First-principles data

Q: What does PET-OMat-S (machine-learned potential) give for cubic Zr4Au4AlGa3 [P-43m, No. 215] (+2% uniaxial deformation along [001])?
A: The energy relative to the unstrained structure is 2.589 meV/atom and the stress along the uniaxial loading direction (positive for tension) is 1.971 GPa.

Task: estimate the r2SCAN result for the (150) surface plane of orthorhombic TlFe2S2 [Cmcm, No. 63] (S-terminated, with TlFe2 beneath).
Answer: outward relaxation of surface S atoms relative to the slab center 0.00 Å

Task: estimate the r2SCAN+rVV10 result for Fd-3m Mg2GeO4(110) on Fd-3m CoCr2O4(110).
Answer: interfacial work of separation 4.53 J/m² and minimum interfacial distance 1.77 Å

Q: What does r2SCAN give for monoclinic Zr4C3 [C2/m, No. 12] (remark: metallic, and in good metals electrons carry most of the heat)?
A: The Pugh's ratio B/G is 1.39, the longitudinal wave speed cL is 7.35 km/s, the transverse elastic wave velocity vt is 4.45 km/s, the mean sound speed is 4.92 km/s, the θ_Debye is 594 K and the glass limit of κ_lat is 1.5 W/(m K).

Task: estimate the r2SCAN result for cubic RuCuTi2 [Fm-3m, No. 225].
Answer: crystal density 7.497 g cm⁻³, average nearest-neighbour interatomic distance 2.656 Å, lattice parameter along the a axis 6.133 Å and average Ti-site bond length (8 nearest neighbors) 2.656 Å

Task: estimate the r2SCAN with HSE06 band edges result for a substitutional Li impurity at the Zn site in rhombohedral ZnAl10O16 [R3m, No. 160] (remark: further charges may be stable).
Answer: emission bandwidth at 300 K for electron capture by a center of charge 0 0.79 eV

Task: estimate the r2SCAN result for Zn4O(AsO4)2 [P21/c].
Answer: hole effective mass along the b axis 1.1 m₀, valence-band hole effective mass at an angle of 13° to c 19 m₀ and hole effective mass at 13° from the normal to the bc plane 26 m₀

Task: estimate the r2SCAN+rVV10 result for a-ZrO2-Nb2O5-Al2O3 (16.1 mol% Nb2O5 and 12.9 mol% Al2O3, balance ZrO2) (remark: a learned potential made the glass).
Answer: volumetric mass density 4.97 g cm⁻³

Task: estimate the r2SCAN with HSE06's shift result for amorphous SnO2/In2O3/Ga2O3-doped ZnO (10.2 mol% SnO2, 7.9 mol% In2O3 and 5.1 mol% Ga2O3) (remark: a learned potential made the glass).
Answer: RI at 633 nm 2.082

Task: estimate the r2SCAN result for monoclinic HfSi2O6 [C2/c, No. 15] (T = 300 K).
Answer: 100 × F_cubic/F_harmonic at classical thermal displacements 12, four-phonon percentage of the total scattering rate of heat-carrying phonons 13 and percentage of κ_lat carried by phonon coherences 3

Task: estimate the PBEsol result for orthorhombic YNiGe2 [Cmcm, No. 63] (+3% (010) biaxial strain).
Answer: computed band gap 0.00 eV

Task: estimate the phonons alone in PBEsol, with the spins held in order, at 300 K result for monoclinic Mn2Ga2Ge [C2/m, No. 12] (remark: relaxed again to an a axis 7% shorter than its try's).
Answer: mean free path of conduction electrons at 300 K limited by lattice vibrations alone 4.0 nm and phonon-limited electrical resistivity at 300 K 56.54 micro-ohm cm

Task: estimate the PBEsol with the coupling to phonons result for rhombohedral NaC6 [R-3m, No. 166].
Answer: Sommerfeld constant γ 7.52 mJ/(mol K²)

Task: estimate the r2SCAN with HSE06 band edges result for Mg on Cu's site in AgCuS [Pnma] (remark: further charges may be stable).
Answer: (+/-) defect level above the top of the valence band 1.08 eV and (+/-) defect level below the bottom of the conduction band 0.14 eV

Q: What does PBEsol give for monoclinic Fe2Cr3O12 [P21/c, No. 14] (same cell size and shape as Fe2Se3O12)?
A: The largest atomic spin magnetic moment is 3.692 μB.

Q: What does r2SCAN give for monoclinic Rb2NaTlF6 [C2/m, No. 12]?
A: The average atomic basin volume of rubidium from Bader analysis is 25.5 Å^3, the average atomic basin volume of sodium from Bader analysis is 7.6 Å^3, the average atomic basin volume of thallium from Bader analysis is 14.4 Å^3 and the average atomic basin volume of fluorine from Bader analysis is 16.2 Å^3.

Task: estimate the r2SCAN result for monoclinic PbZnP2O7 [P21/c, No. 14].
Answer: average atomic basin volume of lead from Bader analysis 20.9 Å^3, average atomic basin volume of zinc from Bader analysis 10.0 Å^3, average atomic basin volume of phosphorus from Bader analysis 2.8 Å^3 and average atomic basin volume of oxygen from Bader analysis 15.0 Å^3

Q: What does r2SCAN+rVV10 give for triclinic C11H12N2O3S [P-1, No. 2]?
A: The average atomic basin volume of carbon from Bader analysis is 9.1 Å^3, the average atomic basin volume of hydrogen from Bader analysis is 5.1 Å^3, the average atomic basin volume of oxygen from Bader analysis is 17.9 Å^3, the average atomic basin volume of nitrogen from Bader analysis is 13.2 Å^3 and the average atomic basin volume of sulfur from Bader analysis is 29.3 Å^3.

Q: What does r2SCAN give for tetragonal HfZnGa6 [P4/mmm, No. 123]?
A: The stiffness matrix element C11 is 131 GPa, the stiffness matrix element C12 is 74.9 GPa, the stiffness matrix element C13 is 60.4 GPa, the stiffness matrix element C33 is 149 GPa, the stiffness matrix element C44 is 41.8 GPa and the stiffness matrix element C66 is 38.5 GPa.

Task: estimate the r2SCAN result for cubic DyAl3 [Pm-3m, No. 221].
Answer: partial DOS of Dy 5d states at EF per eV and Dy atom 0.42 and partial DOS of Al 3p states at EF per eV and Al atom 0.17

Q: What does r2SCAN give for monoclinic Ca2Au3Sn2 [C2/m, No. 12]?
A: The lattice parameter along the a axis is 8.318 Å, the length of lattice vector b is 4.803 Å and the cell parameter along the c axis is 16.28 Å.

Task: estimate the r2SCAN+rVV10 result for a film of Ba3V2O8(01-15) [R-3m] on CuInSe2(103) [I-42d].
Answer: interfacial work of separation 0.891 J/m², minimum interfacial distance 2.18 Å and interface dipole barrier -1.71 eV

Task: estimate the rVV10 result for ZrS2 [R-3m] (+0.5% biaxial strain in the (0001) plane) (remark: without LO-TO splitting).
Answer: maximum zone-center phonon frequency (no LO-TO splitting) 328 cm⁻¹
As measured, unstrained ZrS2 (P-3m1) has a highest zone-centre phonon of 335 cm⁻¹ (Raman at room temperature).

Task: estimate the r2SCAN result for rhombohedral FePd12Cu6 [R-3, No. 148].
Answer: Bader partial charge averaged over Fe sites 0.87 e, Bader partial charge averaged over Pd sites -0.20 e and Bader partial charge averaged over Cu sites 0.25 e